Simulation summary

Formula & Space group & System & Method & Remark & Result & lab value \\
\hline
Lu$_6$CaRb$_7$F$_{27}$ & R3, rhombohedral & - & hybrid DFT (HSE06) & - & computed smallest valence-to-conduction band separation at the same k-point 7.58 eV & - \\
LaLiO$_2$ & P2$_1$/c, monoclinic & - & DFT (r2SCAN) & - & mean κ$_{lat}$ at room temperature with no phonon–isotope scattering (r2SCAN phonon BTE) 2.63 W/(m K); τ$_{4ph}$⁻¹/τ$_{tot}$⁻¹ for heat-carrying modes (r2SCAN-BTE, T = 300 K) 10 % & - \\
ω-Ti & - & - & DFT (PBE) & - & electronic density of states near the Fermi level (within about 0.2 eV) 0.927 states/eV per atom; Fermi-surface average of v$_F$ 2.328 10⁵ m/s & - \\
NaRbSb2O6 & C2/m & - & r²SCAN+rVV10 & - & G 24.5 GPa; Young's modulus 63.9 GPa & - \\
MoNbTaP$_3$ & P3m1, trigonal & - & DFT (r2SCAN) & - & wavenumber of the lowest-lying optical phonon at the Brillouin zone centre (negative if imaginary) 142.7 cm-1 & - \\
MoCrO$_3$ & R3c, rhombohedral & - & DFT (r2SCAN) & - & crystallographic density D$_x$ 6.14 g cm⁻³; E$_{hull}$ (compound itself excluded from the hull) 133 meV atom⁻¹; E$_{coh}$ 5.56 eV atom⁻¹ & - \\
NaCr5Se8 & C2/m & transition: Curie & PBE force theorem & - & Curie-Weiss temperature Θ$_{CW}$ from force-theorem exchange parameters 327 K; spin-wave bandwidth (magnetic force theorem) 88 meV; D$_{sw}$ (magnetic force theorem) 143 meV Å² & - \\
AlNb$_2$ & P$\bar{3}$m1, trigonal & - & r²SCANh & - & computed electronic band gap 0.00 eV & AlNb2 (P42/mnm): band gap = 0 eV (a metal, no gap) \\
Li$_2$ClF & P4/mmm, tetragonal & +1.5% uniaxial deformation along [100] & GW (G0W0 from PBE) & - & computed lowest direct bandgap 9.724 eV & - \\
OsRuNa$_2$O$_6$ & P2$_1$/c, monoclinic & - & DFT (r2SCAN) & - & max. atomic moment 1.28 μ_B; volume magnetization μ$_{0M}$ 0.00 T; magnitude of the spin polarization at the Fermi level 0.0 %; energetic preference for ferromagnetism over the lowest-lying alternative ordering -128 meV per magnetic atom & - \\
RhLaH & Cmcm, orthorhombic & (1 1 1) surface & r²SCAN+rVV10 & perhaps lowered by a distortion & surface energy 0.49 J/m2 & - \\
Ag$_2$GeS$_3$ & Cmc2$_1$, orthorhombic & - & QSGW with the vertex & - & vertex-corrected QSGW band gap 1.99 eV; E$_g$^dir (QSGW + vertex) 2.11 eV & band gap = 2.04 eV (powder, UV-vis diffuse reflectance), smallest direct gap = 2.13 eV (powder, UV-vis diffuse reflectance) \\